Rb<sub>4</sub>CrSe<sub>4</sub> (space group P4<sub>2</sub>/nmc) / r2SCAN+rVV10 / quadrupole coupling size (Cr): 5.35 MHz / highest NQR line (Cr): 2.67 MHz / field gradient Vzz (Se): 12.6 ×10²¹ V/m² / field gradient's asymmetry (Se): 0.24
ScInS2 (space group R-3m), In on S's site, in the growth that favours it most / r2SCAN with HSE06 band edges (remark: further charges may be stable) / formation energy with Fermi level at valence band top (charge -3): 3.84 eV
Zn<sub>2</sub>Ge<sub>3</sub>O<sub>8</sub> (space group P4<sub>3</sub>32) / r²SCAN / calculated band gap: 3.27 eV
Rb<sub>6</sub>Ba<sub>4</sub>Cu<sub>12</sub>Se<sub>13</sub> (space group Im-3) / r2SCAN+rVV10 / nearest neighbours (Cu–Se): 2.38 Å / nearest neighbours (Ba–Se): 3.25 Å / nearest neighbours (Rb–Se): 3.38 Å
Nb3S5 (space group P1), (01-1) surface, ending in half a plane of Nb over 5 S / r²SCAN / mean surface energy: 0.70 J/m² / mean tensile surface stress averaged over directions: 0.0 N/m
CoNiGe (space group P6<sub>3</sub>/mmc) / r²SCAN / nearest neighbours (Ni–Ge): 2.32 Å / nearest neighbours (Co–Co): 2.49 Å
Ta2WMo3N4 (space group P4mm) / GGA-PBEsol / elastic constant C33: 583.1 GPa / elastic constant C44: 154.7 GPa / Poisson's ratio (Hill average): 0.274 / longitudinal speed of sound in a polycrystal: 6.715 km/s / transverse speed of sound in a polycrystal: 3.748 km/s / elastic Debye temperature: 554.4 K
Na2PbV2O7 (space group R32) / r²SCAN / electron density of states mass: 12 m_e / effective density of conduction states at 300 K: 9.8e+20 per cm³ / distance to the next conduction band: 0.00 eV / hole mass: 4.1 m_e / hole density of states mass: 3.8 m_e / effective density of valence states at 300 K: 1.9e+20 per cm³
BaAl(BO3)F2 (space group P63/m), at 300 K / r²SCAN / frequency below which heat is carried (50%): 73 cm-1 / frequency below which heat is carried (90%): 367 cm-1
InAl3AsSb3 (space group Cm) / PET-OMat-S (machine-learned potential) / volume: 29.8 Å³/atom
AgCu2AlO4 (space group I-42m) / rVV10 / density of states within about 0.2 eV of the Fermi level: 0.316 states/eV per atom / spin polarisation near the Fermi level: -32.09 % / largest spin moment on one atom: 0.593 μB
BaAl2Te4 (space group P4/nbm), Ba vacancy / r2SCAN+rVV10 with HSE06 band edges / transition level above valence band (-1/-2): 0.71 eV / transition level below conduction band (-1/-2): 1.55 eV
C<sub>24</sub>H<sub>24</sub>N<sub>6</sub>O<sub>8</sub>S<sub>2</sub>Zn (space group P-1) / r2SCAN+rVV10 / elastic constant (C24): -0.7 GPa / elastic constant (C25): 3.5 GPa / elastic constant (C26): -3.0 GPa / elastic constant (C34): -28.7 GPa / elastic constant (C35): 35.0 GPa / elastic constant (C36): -10.7 GPa
Mg<sub>2</sub>SiS<sub>4</sub> (space group P-3m1) / GGA-PBEsol / median energy of the optical transitions: 6.723 eV
ZrTi2O6 (space group Cm) / r²SCAN / highest polar longitudinal frequency: 878 cm-1
HgCd3Te4 (space group I-42m) / r2SCAN+SOC (remark: The undoped crystal's own electrons and holes change the coefficient by 10 μV/K or more up to 10¹⁸ per cm³ at 600 K and up to 10¹⁹ at 900 K, and the second set's often at heavier doping and lower temperature too. Those values hang on the gap, and on giving electrons and holes the same relaxation time. r2SCAN usually makes a gap too narrow. HSE06 gives these bands a gap of 0.87 eV) / undoped conductivity over relaxation time (a, 300 K): 4.9e-05 ×10¹⁸ per Ω m s / undoped conductivity over relaxation time (a, 600 K): 0.020 ×10¹⁸ per Ω m s / undoped conductivity over relaxation time (a, 900 K): 0.19 ×10¹⁸ per Ω m s / undoped conductivity over relaxation time (c, 300 K): 4.9e-05 ×10¹⁸ per Ω m s / undoped conductivity over relaxation time (c, 600 K): 0.020 ×10¹⁸ per Ω m s / undoped conductivity over relaxation time (c, 900 K): 0.18 ×10¹⁸ per Ω m s
MnUO4 (space group Imma) / r2SCAN+U / volume: 13.1 Å³/atom; vs experiment: volume = 13.06 Å³/atom (diffraction)
ZrSnSe4 (space group Pmn21) / r2SCAN+rVV10 / resistivity times mean free path along worst axis: 139 ×10⁻¹⁶ Ω m²
BiPdSbO<sub>6</sub> (space group P-31c) / r2SCAN+SOC (remark: The undoped crystal's own electrons and holes change the coefficient by 10 μV/K or more up to 10¹⁸ per cm³ at 900 K, and the second set's often at heavier doping and lower temperature too. Those values hang on the gap, and on giving electrons and holes the same relaxation time. r2SCAN usually makes a gap too narrow. HSE06 gives these bands a gap of 2.10 eV) / undoped Seebeck coefficient (a, 900 K): -85 μV/K / undoped Seebeck coefficient (c, 900 K): -76 μV/K
SnF<sub>2</sub> (space group Pbcn) / r²SCAN / electronic permittivity by r2SCAN: 3.32
ordered Mg<sub>0.125</sub>Zn<sub>0.875</sub>Se (space group F-43m) / r²SCAN (remark: signs depend on the cell's orientation) / ions' part of the Pockels coefficient (r41): -0.16 pm/V
LaCd<sub>2</sub> (space group P6/mmm) / GGA-PBEsol / bulk modulus: 53 GPa
Ba<sub>2</sub>Pt<sub>4</sub>In<sub>3</sub>Bi (space group P-4m2) / r²SCAN / width of hyperbolic range: 0.00 eV / mean interband ε2 from 800 to 2500 nm: 40
Sc<sub>6</sub>V<sub>6</sub>C<sub>2</sub>NH (space group Ima2) / r²SCAN / shear modulus: 43 GPa / Young's modulus: 110 GPa